DFT results

Within r²SCAN, triclinic Rb<sub>2</sub>MoAs<sub>2</sub>O<sub>9</sub> (P-1, no. 2) is found to have an E above hull of 0.0 meV atom⁻¹, a cohesive energy of the solid of 4.56 eV/atom and a volumetric mass density of 3.90 g/cc.

Within GGA-PBEsol, rhombohedral La<sub>2</sub>Co<sub>3</sub>Ge (R-3m, no. 166) is found to have a lowest zone-center optical phonon frequency (negative if imaginary) of 47.29 cm^-1.

half-Heusler LiGaSi was studied in r2SCAN+SOC (remark: The undoped crystal's own electrons and holes change the coefficient by 10 μV/K or more up to 10¹⁹ per cm³ at 600 K and up to 10²⁰ at 900 K, and the second set's often at heavier doping and lower temperature too. Those values hang on the gap, and on giving electrons and holes the same relaxation time. r2SCAN usually makes a gap too narrow. HSE06 gives these bands a gap of 0.54 eV), where its intrinsic thermopower at 300 K equals 132 μV K⁻¹, its intrinsic thermopower at 600 K equals 100 μV K⁻¹ and its intrinsic thermopower at 900 K equals 81 μV K⁻¹.

Within r2SCAN+rVV10, monoclinic La<sub>4</sub>AuBr<sub>5</sub> (C2/m, no. 12) is found to have an imaginary part of the dielectric constant due to interband transitions at 0.5 eV of 18, an imaginary part of the dielectric constant due to interband transitions at 0.75 eV of 8.9, an imaginary part of the dielectric constant due to interband transitions at 1 eV of 7.2, an imaginary part of the dielectric constant due to interband transitions at 1.25 eV of 6.1, an imaginary part of the dielectric constant due to interband transitions at 1.5 eV of 6.1 and an imaginary part of the dielectric constant due to interband transitions at 2 eV of 4.1.

trigonal RbTlNiCl<sub>6</sub> (P312, no. 149) was studied in r2SCAN+U+rVV10, where its m<sub>h</sub>* (ab plane) equals 5.4 m₀.

Within r²SCAN, Y2TiO5 (P21/c) (no spin) is found to have an enthalpy of formation of -3.69 eV/atom.

Within r2SCAN shifted to the HSE06 gap, Pr2US5 (Pnma) (remark: 4f levels left out) is found to have a calculated offset of the absorption onset above the band gap of 0.18 eV, an absorption threshold for vertical transitions at α = 10 μm⁻¹ of 3.44 eV, an α<sub>direct</sub> at λ = 589 nm of 2.2 per μm and an ideal solar cell efficiency η (thickness L = 0.5 μm, direct absorption) of 25.7 %.

Within r²SCAN, tetragonal CrRh<sub>2</sub>Pd (P4/mmm, no. 123) is found to have an antiferromagnetic transition temperature of 843 K, a molecular-field ordering temperature of 1340 K, a spin-wave bandwidth of 317 meV and a speed of the fastest magnons of 77 km/s.

Within DFT-LDA, Ag2Mo2O7 (P-1) is found to have a cell length a of 6.009 Å, a unit-cell parameter b of 7.316 Å, a c-axis length of 7.451 Å, an interaxial angle alpha of 112.24 °, a crystallographic angle β of 92.14 ° and an interaxial angle gamma of 113.68 °. As measured, Ag2Mo2O7 (P-1) has a = 6.097, b = 7.507, c = 7.678 Å (295 K, powder XRD, on the paper's own axes).

Within r2SCAN+rVV10, C4H7BrINS2 (Cc) is found to have a hole effective mass at 2° from the a axis of 1.9 m₀, a hole effective mass along the b axis of 2.8 m₀ and an effective mass of holes at 2° to the ab-plane normal of 19 m₀.

orthorhombic BaCu<sub>3</sub>O<sub>4</sub> (Cmmm, no. 65) was studied in r²SCAN, where its vib. free energy (50 K) equals 52 meV atom⁻¹, its vib. free energy (100 K) equals 50 meV atom⁻¹, its vib. free energy (200 K) equals 37 meV atom⁻¹, its vib. free energy (298 K) equals 15 meV atom⁻¹, its vib. free energy (600 K) equals -90 meV atom⁻¹ and its vib. free energy (1000 K) equals -287 meV atom⁻¹.

monoclinic La<sub>4</sub>CuTe<sub>3</sub> (P2/c, no. 13) was studied in r2SCAN+rVV10, where its 5s-projected electron count per Te site in the occupied bands equals 1.6, its mean energy of the filled tellurium 5s states measured from the Fermi level equals -11.93 eV, its 5p-projected electron count per Te site in the occupied bands equals 4.4 and its mean energy of the filled tellurium 5p states measured from the Fermi level equals -3.67 eV.

monoclinic Al<sub>6</sub>P<sub>5</sub>Sb (C2, no. 5) was studied in MACE-MPA-0+D3(BJ) (machine-learned potential), where its enthalpy of formation equals -0.48 eV/atom.

trigonal BaVTeO<sub>6</sub> (P-31c, no. 163) was studied in r²SCAN, where its √⟨u²⟩ per Cartesian component for Ba at 0 K equals 0.040 Å, its √⟨u²⟩ per Cartesian component for V at 0 K equals 0.040 Å, its √⟨u²⟩ per Cartesian component for Te at 0 K equals 0.032 Å and its √⟨u²⟩ per Cartesian component for O at 0 K equals 0.058 Å.

Within DFT-LDA, cubic ZnCo<sub>2</sub>O<sub>4</sub> (Fd-3m, no. 227) is found to have an enthalpy of formation of -1.52 eV/atom.

wurtzite BAs was studied in DFT-LDA, where its volume equals 13.3 A^3/atom. Experiment gives BAs (F-43m) a volume of 13.63 Å³/atom (diffraction).